Computed values

r²SCAN+rVV10 gives CuNbO3(CO2) (P-3, trigonal) a volume of 13.2 Å³ per atom.
r²SCAN+rVV10 gives CmHI2 (R3m, rhombohedral) a volume of 27.5 Å³ per atom.
As measured, LuPO4 (I41/amd) has a volume of 11.44 Å³/atom (298 K, diffraction). PET-OMAD-S (machine-learned potential) gives zircon-type LuPO4 (I4_1/amd, tetragonal) a volume of 11.7 Å³ per atom.
r²SCAN gives SrNi5P2 (R-3m, rhombohedral) a volume of 13.9 Å³ per atom.
r²SCAN gives Ag3P2O7 (Imma, orthorhombic) a volume of 14.2 Å³ per atom.
r²SCAN gives Zr3IrAl3Si2 (P-62m, hexagonal) a volume of 16.9 Å³ per atom.
r²SCAN predicts that Ti2O3F2 (I4_1/amd, tetragonal) has a volume of 12.7 Å³ per atom.
r²SCAN gives NiPd3Co4 (C222, orthorhombic) a volume of 12.6 Å³ per atom.